Tl$_5$S$_2$I (I4/mcm) by r2SCAN+rVV10 -> density 8.25 g/cm³, energy above competing phases 18 meV/atom, cohesive energy 2.90 eV/atom
Lu4O4SeS (P2/c) by PBE -> density 9.01 g/cm³, energy above competing phases 5 meV/atom, cohesive energy 6.54 eV/atom
(Se$_2$S$_6$)(I$_2$) (Cm) by r2SCAN+rVV10 -> density 3.07 g/cm³, energy above competing phases 47 meV/atom, cohesive energy 2.63 eV/atom
ZnMnFe$_2$O$_6$ (R3) by PBE -> density 5.42 g/cm³, cohesive energy 4.71 eV/atom
Tl$_2$PbTe$_2$ (R$\bar{3}$m) by rev-vdW-DF2 -> density 8.07 g/cm³, states at Fermi level 0.01 per eV per atom
SrEu$_2$Cl$_6$ (Immm) by r2SCAN -> density 3.96 g/cm³, energy above competing phases 6 meV/atom, cohesive energy 4.33 eV/atom
MgNb$_2$O$_4$ (Imm2) by r2SCAN -> density 5.73 g/cm³, energy above competing phases 48 meV/atom, cohesive energy 6.41 eV/atom
Mn$_2$NiCuAs$_2$ (P$\bar{4}$m2) by r2SCAN -> density 6.79 g/cm³, energy above competing phases 59 meV/atom, cohesive energy 3.75 eV/atom, states at Fermi level 0.18 per eV per atom
Sr2CuO2Cl2 (I4/mmm) by r2SCAN+rVV10 -> density 4.68 g/cm³, energy above competing phases -27 meV/atom, cohesive energy 4.79 eV/atom
rhodium(III) fluoride (RhF$_3$) (R$\bar{3}$c) by r2SCAN -> density 5.67 g/cm³, energy above competing phases -268 meV/atom, cohesive energy 3.83 eV/atom
LiFeF4 (I41md) by r2SCAN+rVV10 -> density 3.64 g/cm³, energy above competing phases -3 meV/atom, cohesive energy 4.51 eV/atom
LaLuSe$_3$ (Cmcm) by r2SCAN+rVV10 -> density 6.94 g/cm³, energy above competing phases -10 meV/atom, cohesive energy 5.63 eV/atom
full-Heusler Co$_2$ZrGa by r2SCAN -> density 8.29 g/cm³, energy above competing phases -39 meV/atom, cohesive energy 4.93 eV/atom, states at Fermi level 0.25 per eV per atom
zinc monoselenide (ZnSe), -0.75% (001) biaxial strain by PBEsol -> density 5.383 g/cm³, mean distance to the nearest neighbour 2.436 Å, shortest distance from Se to its first shell of neighbours 2.436 Å, longest distance from Se to its first shell of neighbours 2.436 Å, strain normal to the (001) plane 0.891 %; vs experiment: unstrained ZnSe (F-43m): density 5.27 g/cm³ (Irtran 4)
CaAlCH (P4/nmm) by r2SCAN -> density 2.58 g/cm³, cohesive energy 4.29 eV/atom
Mn$_4$Zn$_3$Ga (P4/mmm) by r2SCAN -> density 7.14 g/cm³, energy above competing phases 2 meV/atom, cohesive energy 2.66 eV/atom, states at Fermi level 0.23 per eV per atom
disodium sulfate (Na$_2$SO$_4$) (C2) by r2SCAN -> density 2.40 g/cm³, cohesive energy 4.24 eV/atom; vs experiment: Na2SO4 (Fddd): density 2.69 g/cm³ (288 to 298 K), cohesive energy 2877.2 kJ/mol (enthalpy of atomisation at 298 K)
CaBe2Ge2-type GdIr$_2$Si$_2$ by r2SCAN -> density 11.87 g/cm³, energy above competing phases 33 meV/atom, cohesive energy 6.64 eV/atom, states at Fermi level 0.41 per eV per atom
Ruddlesden-Popper Sr$_3$Mn$_2$O$_7$ by r2SCAN+rVV10 -> density 5.65 g/cm³, energy above competing phases 5 meV/atom, cohesive energy 5.51 eV/atom
B-phase vanadium(IV) oxide by r2SCAN -> density 4.07 g/cm³, cohesive energy 6.09 eV/atom; vs experiment: density 4.05 g/cm³ (VO2(B)); VO2 (P21/c): cohesive energy 5.96 eV per atom (heats of formation)
Rb$_2$NaOsO$_6$ (Fmm2) by r2SCAN -> density 5.17 g/cm³, cohesive energy 4.20 eV/atom
HoPtSn (P$\bar{6}$2m) by PBE -> density 12.18 g/cm³, energy above competing phases -127 meV/atom, states at Fermi level 0.33 per eV per atom
Tl$_2$CuMnCl$_6$ (Pbam) by r2SCAN+rVV10 -> density 5.27 g/cm³, energy above competing phases -6 meV/atom, cohesive energy 3.28 eV/atom, states at Fermi level 0.08 per eV per atom
SrHg2BeS4 (I-42m) by r2SCAN -> density 5.89 g/cm³, cohesive energy 3.24 eV/atom
CsI$_3$Cl$_2$ (Amm2) by r2SCAN+rVV10 -> density 4.15 g/cm³, cohesive energy 2.18 eV/atom
CoPt2Be (P4/mmm) by PBE -> density 15.10 g/cm³, energy above competing phases 31 meV/atom, cohesive energy 5.36 eV/atom, states at Fermi level 0.48 per eV per atom
thortveitite-type indium pyrosilicate by PBEsol -> density 4.981 g/cm³, mean distance to the nearest neighbour 1.724 Å, lattice constant a 6.634 Å, lattice constant b 8.659 Å, lattice constant c 4.731 Å, β of the conventional cell 102.6 °; vs experiment: density 5.112 g/cm³, a = 6.626, b = 8.604, c = 4.707 Å (single crystal, 300 K, single-crystal X-ray diffraction, on the paper's own axes)
Cs$_2$MgH$_4$ (I4/mmm) by r2SCAN -> density 3.57 g/cm³, energy above competing phases 6 meV/atom, cohesive energy 2.10 eV/atom
Nb6HgIn (Pm-3) by PBEsol -> density 10.04 g/cm³, states at Fermi level 1.48 per eV per atom
TlBO$_3$ (R$\bar{3}$c) by PBE -> density 7.27 g/cm³, energy above competing phases 3 meV/atom, cohesive energy 5.05 eV/atom
Zr$_3$Pd$_5$ (P4/nmm) by r2SCAN -> density 9.52 g/cm³, energy above competing phases 30 meV/atom, cohesive energy 5.44 eV/atom, states at Fermi level 0.58 per eV per atom
ZnGa$_2$SiAs$_4$ (P$\bar{4}$2m) by r2SCAN+rVV10 -> density 5.06 g/cm³, cohesive energy 3.43 eV/atom